| crystal | symmetry | functional | remark | energy of formation [eV/atom] | experimental value |
|---|---|---|---|---|---|
| CsNiO2 | #15 | r2SCAN | - | -1.3 | - |
| MgNa5SbSn | #187 | r2SCAN+rVV10 | - | -0.4 | - |
| Co3Ga2Ge2 | #166 | r2SCAN | - | -0.1 | - |
| GaGeLi | #186 | PBEsol | - | -0.3 | - |
| BaF2 | P63/mmc | PBE0 | - | -3.9 | BaF2 (Fm-3m): formation enthalpy -1207.1 kJ/mol (298 K) |
| MoSe2 | #11 | LDA | doubtful: it includes the strain energy of another functional's geometry | -0.6 | MoSe2 (P63/mmc): formation enthalpy -234.2 kJ/mol (powder, 298.15 K, fluorine-combustion calorimetry) |
| MgSbSn3Te3 | #221 | r2SCAN | - | -0.3 | - |
| Cl2Se2 | #13 | r2SCAN+D4 | - | -0.3 | - |
| Na2CaHfO4 | Cm | r2SCAN | - | -2.9 | - |
| CoHoIn5 | #123 | PBE | - | -0.2 | - |
| TaNb5As4Se10 | I4mm | HSE06 | - | -0.8 | - |
| Cl6Mg2Pb | #162 | r2SCAN+rVV10 | - | -1.9 | - |
| GePt2Si | #8 | rev-vdW-DF2 | doubtful: it includes the strain energy of another functional's geometry | -0.5 | - |
| RuTaTiW | #216 | MACE-MPA-0 (machine-learned potential) | - | -0.1 | - |
| Ag2Sr3Te2 | #166 | PBE | - | -1.1 | - |
| LaNbO4 | #141 | r2SCAN | - | -3.3 | - |
| F6NiPo | #148 | r2SCAN+U | - | -2.3 | - |
| O4TcTi | #109 | r2SCAN+U | - | -2.5 | - |
| ClLiO2 | #138 | r2SCAN+rVV10 | - | -0.8 | - |
| Ti6CoIr | Pm-3 | PBE | - | -0.3 | - |
| AcBr4Cs | #125 | PBE | - | -1.9 | - |
| AlNaTe2 | #122 | r2SCAN | - | -0.8 | - |
| SSiTe | #148 | r2SCAN | - | -0.4 | - |
| C3TiZr2 | #164 | PBE | - | -0.9 | - |
| C2CdN2Se2 | #14 | r2SCAN | - | 0.2 | - |
| Ge2NiSi2Ta | #22 | LDA | - | 0.0 | - |
| HV2 | #77 | r2SCAN | - | -0.1 | - |
| CLa2Sn3Th3 | #193 | r2SCAN+rVV10 | - | -0.8 | - |
| HfI6Na2 | #87 | r2SCAN+rVV10 | - | -1.2 | - |
| BrCs2I5Mg2 | #139 | rev-vdW-DF2 | - | -1.3 | - |
| Ca2P2Zn | #139 | PBEsol+D3 | - | -0.8 | - |
| CoF3 | #72 | r2SCANh | - | -2.3 | CoF3 (R-3c): formation enthalpy -790.36 kJ/mol (298.15 K, fluorination reaction calorimetry) |